Simulation summary

## Mo2MnFrO8 in C2/m
r2SCAN+U results
V/N: 19.7 Å³/atom

## Mg2BaO3 in Cmc2_1
r2SCAN meta-GGA results
V/N: 15.1 Å³/atom

## WNbB4 in R3m, SL with (m, n) = (1, 1)
MACE-MPA-0 (machine-learned potential) results
V/N: 9.6 Å³/atom

## In2Al2N2PAs in P1
r2SCANh results
V/N: 17.4 Å³/atom

## InDy2Te in P4/mmm
r2SCAN meta-GGA results
V/N: 27.1 Å³/atom

## layered lithium chromium oxide in R-3m
DFT (PBEsol) results
V/N: 8.7 Å³/atom
lab value: volume 8.76 Å³/atom (diffraction)

## distrontium rhodate in I4_1/acd
r2SCAN meta-GGA results
V/N: 13.7 Å³/atom

## TaAg3O4 in P4_122
r2SCANh results
V/N: 14.0 Å³/atom

## Ga3Al4As7 in R3m
PET-MAD-S 1.6+D3(BJ) (machine-learned potential) results
V/N: 22.5 Å³/atom

## Bi2Se3S in Cm
HSE06+D3 results
V/N: 27.0 Å³/atom

## Ag2Sr2PSb in P-6m2, under an applied pressure of 0.5 GPa
MACE-MPA-0 (machine-learned potential) results
V/N: 25.9 Å³/atom

## Sn2Ca in P-3m1
vdW-DF2 results
V/N: 34.0 Å³/atom